CdZnTeSe (Cc), holes / r2SCAN + spin-orbit coupling / (PF/τ)_max (300 K, abs(S) ≥ 100 μV/K) 5.6 ×10¹⁰ W/(m K² s)
Sc2W4Si5 (Ibam, orthorhombic) / r²SCAN / ratio of absorption cross-section to particle volume for a small sphere suspended in water at wavelengths of 400 to 700 nm 10 μm²/μm³ / ratio of absorption cross-section to particle volume for a small sphere suspended in water at wavelengths of 700 to 1350 nm 4.4 μm²/μm³
Ni4Pd5Ag (P4/mmm, tetragonal) / r²SCAN / number of electrons in occupied 3d states per Ni atom 8.7 / barycentre of the filled part of the Ni 3d band referenced to the Fermi energy -1.97 eV / number of electrons in occupied 4d states per Pd atom 9.4 / barycentre of the filled part of the Pd 4d band referenced to the Fermi energy -3.06 eV / number of electrons in occupied 4d states per Ag atom 9.8 / barycentre of the filled part of the Ag 4d band referenced to the Fermi energy -4.55 eV
NaCu3Te2 (R-3m, rhombohedral) / r²SCAN / high-frequency relative permittivity 10.1 / ionic dielectric constant ε_ion 11.6 / index of refraction 3.17 / refractive index anisotropy (Δn) 0.586 / reflectance R (hν < Eg) 0.271 / electronic polarizability volume 22.2 Å³ per formula unit
Na2NpMoO6 (P21/c, monoclinic) / r2SCAN+U / V/N 12.5 Å3/atom
C14H12O8S4 (P-1), +2% biaxial strain in the (001) plane / rVV10 / V/N 11.3 Å3/atom [lab value: unstrained C14H12O8S4 (P-1): volume = 11.43 Å³/atom (100 K, diffraction)]
CsNiP3O9 (R3, rhombohedral) / r2SCAN+U / TN 1.9 K / magnetic transition temperature (MFA) 2.8 K / θCW -3.5 K / magnon bandwidth W 0.75 meV / maximum magnon velocity v_max 0.49 km s⁻¹ / minimum magnon velocity v_min 0.23 km s⁻¹
V5Mo4Cr (P4/mmm) / r²SCAN / chromium electric field gradient (Vzz) -1.25 ×10²¹ V/m² / EFG asymmetry parameter η at the Cr site 0.00 / abs(CQ) for Cr 4.54 MHz / highest NQR transition frequency for Cr 2.27 MHz
Sr2In3Bi2 (C2/m, monoclinic) / r2SCAN+rVV10 / mean Bader atomic volume of strontium 21.9 Å³ / mean Bader atomic volume of indium 31.1 Å³ / mean Bader atomic volume of bismuth 42.4 Å³
beta-trisilicon tetranitride, Cd(Si) defect / r2SCAN with HSE06 band edges / (-/2-) level relative to the valence band maximum 1.67 eV / (-/2-) level's depth below the conduction band minimum 4.10 eV
Y2CI2 (R-3m), sheet, 2 layers / HSE06+D3 / valence band maximum below the vacuum level 5.61 eV
CoRhPt2 (P4mm) / r²SCAN / imaginary part of the interband dielectric function at 3 eV 13 / imaginary part of the interband dielectric function at 5 eV 5.2
NiIr2Ga3 (P-3m1, trigonal) / r²SCAN / average QTAIM charge of Ni -0.05 e / average QTAIM charge of Ir -1.09 e / average QTAIM charge of Ga 0.74 e
zincblende gallium monoarsenide (F-43m, cubic), Sn(Ga)-Ga(As) / r²SCAN (remark: Ga_As–Sn_Ga(+1) can rearrange into a lower defect; Ga_As–Sn_Ga(0) can rearrange into a lower defect) / (+/0) level relative to the valence band maximum 0.00 eV
KTlAgCl3 (P21/m) / r2SCAN+rVV10 / splitting of the top two valence bands 0.14 eV
Na3NiRh3O8 (R-3m) / r2SCAN+U / closest Rh–O contact distance 2.01 Å / closest Ni–O contact distance 2.04 Å / closest Na–O contact distance 2.34 Å
CaHf0.5Sn0.5O3/La0.5Y0.5Al0.25Sc0.75O3 heterojunction on CaHf0.5Sn0.5O3(001) / a dielectric-dependent hybrid + spin-orbit coupling (remark: this method failed a lab check: barrier for electrons) / CBO (La0.5Y0.5Al0.25Sc0.75O3 relative to CaHf0.5Sn0.5O3) 0.249 eV
Zn2Ta2VO8 (C2/c, monoclinic) / r2SCAN+U shifted to the HSE06 gap / calculated E_onset − Eg 0.05 eV / threshold energy for direct absorption of 10 per micrometer 2.78 eV / α at 589 nm (direct transitions only) 0.00 per μm / limiting efficiency of a 0.5-micrometre-thick solar cell based on the direct absorption spectrum 14.3 %
Ca6HfO8 (Fm-3m, cubic), N(O) defect, site 24e at 0.22 0 0 / r2SCAN with HSE06 band edges / ZPL of the conduction-band-to-defect transition (initial charge state 0) 3.45 eV / E_rel (e⁻ capture at q = 0) 1.04 eV / mean phonon energy ħω for electron capture at q = 0 55 meV / lower-bound estimate of the Huang–Rhys parameter S for electron trapping in charge state 0 18.8 / classical NMP barrier (e⁻ capture, initial charge state 0) 1.39 eV / peak emission energy Eem for electron capture at charge 0 (if radiative) 2.41 eV
NaDyO2 (C2/c, monoclinic) / Boltzmann equation in r2SCAN / fractional contribution of intermode tunnelling to κph at T = 300 K from the phonon Boltzmann equation in r2SCAN 8.00 % / ratio of κL in the most conductive direction to that in the least conductive at 300 K (Boltzmann transport, r²SCAN) 1.44 / κ_lat along the lowest-conductivity axis (T = 300 K, BTE, r²SCAN) 4.11 W/mK / average frequency-normalised phonon broadening at 300 K at the r2SCAN level 2.3 % / average lattice thermal conductivity at 300 K from the Boltzmann transport equation with r2SCAN 4.89 W/mK
calcium tantalum oxynitride (Pna21, orthorhombic), ion: O, by: vacancy, directions: 1 / r2SCAN (on a learned potential's structures, which DFT didn't relax again where its forces were small, with any size correction from that potential's own relaxations) (remark: here with no correction for the supercell's size) / Em(V_O) along the lowest-barrier path 0.90 eV
InSn (Pm-3m, cubic) / MACE-MPA-0 (machine-learned potential) / formation energy 0.04 eV per atom
BaGeB2Se6 (P1, triclinic), conduction electrons / r2SCAN + spin-orbit coupling / Seebeck coefficient α for a doping density of 1e+18/cm³ at 300 K -644 uV/K / Seebeck coefficient α for a doping density of 1e+19/cm³ at 300 K -447 uV/K / Seebeck coefficient α for a doping density of 1e+20/cm³ at 300 K -260 uV/K / Seebeck coefficient α for a doping density of 1e+21/cm³ at 300 K -101 uV/K
In4PAsSb2 (I-4, tetragonal) / r²SCAN / V/N 30.9 Å3/atom
NaBa3BiO6 (R-3c), at 300 K / r²SCAN / lattice thermal conductivity (kL) 3.2 W/mK / lattice thermal conductivity κ_pure of isotopically pure material 3.2 W/mK / lattice thermal conductivity at a grain size of 100 nm 2.3 W/mK / lattice thermal diffusivity (D_lat) 1.5 mm²/s / volumetric specific heat at constant volume 2.09 MJ/(m³ K) / heat-capacity-weighted anharmonic linewidth-to-frequency ratio in percent 2.8
K4SSe (R-3m) / GGA-PBEsol / frequency of the highest optical mode at Γ in the computed cell 182.5 cm⁻¹
CrV2Te4 (Cm) / HSE / calculated Eg 0.00 eV
Co3Ni2 (R-3m, rhombohedral), (10-11) surface plane, 8.5 Å film / GGA-PBEsol / specific surface energy 2.86 J m-2
rhombohedral Al4C3 (R-3m), Na substituting for Al (1-fold site), 2.78% Na / r²SCAN / lattice parameter along the a axis 3.345 Å / c 25.09 Å / average distance from the dopant site to its nearest neighbor 2.135 Å / ΔV_atom/V_atom 1.013 %
Ba3CoRu2O9 (P-3m1, trigonal), at 600 K / r2SCAN+U / Λ_median of heat-carrying phonons 16 nm / thermal-conductivity-weighted median phonon group velocity 3.0 km s⁻¹ / median τph (heat carriers) 4.6 ps
Pb4SBr6 (Cm, monoclinic) / r2SCAN+rVV10 / sulfur electric field gradient (Vzz) -8.56 ×10²¹ V/m² / EFG asymmetry parameter η at the S site 0.29 / abs(CQ) for S 14.4 MHz / highest NQR transition frequency for S 7.28 MHz
Mn3Al5 (I4/mmm, tetragonal), (101) surface plane, terminated by a half layer of Mn, with Al beneath / r²SCAN / Δz of surface Mn (positive away from the slab center) -0.19 Å